Simulation summary

[r2SCAN+rVV10] orthorhombic MgAl2SiP4 (Pmn2_1): bulk elastic modulus = 86 GPa
[r2SCAN] orthorhombic La2Ir2CuSi3 (Amm2): bulk elastic modulus = 131 GPa
[r2SCAN+rVV10] Ba3SrCu2 (C2/m): bulk elastic modulus = 12 GPa
[EAM (force field)] orthorhombic Fe4Ni5Pt (Amm2): bulk elastic modulus = 158 GPa
[r2SCAN+rVV10] tetragonal Cs10Sn4Te3 (I-42m): bulk elastic modulus = 11 GPa
[r2SCAN] monoclinic ordered Sr0.8Ca0.2 (C2/m): bulk elastic modulus = 12 GPa
[r2SCAN] rhombohedral In (R-3m): bulk elastic modulus = 40 GPa [lab value: In (tetragonal, I4/mmm): bulk modulus 41.1 GPa (298 K)]
[r2SCAN] orthorhombic VCrBC (Cmcm): bulk elastic modulus = 308 GPa
[r2SCAN] orthorhombic Sc5Hf3 (Pmm2): bulk elastic modulus = 73 GPa
[r2SCAN] superhydrous phase B (Mg10Si3O14(OH)4) (Pnnm): bulk elastic modulus = 152 GPa [lab value: bulk modulus 132 GPa (superhydrous phase B, 300 K)]
[r2SCAN+rVV10] rhombohedral BeTe (R-3m): bulk elastic modulus = 29 GPa [lab value: BeTe (zinc blende (B3), F-43m): bulk modulus 66.8 GPa (powder, 300 K)]
[PBEsol] CaPdCu2 (R3m): bulk elastic modulus = 61 GPa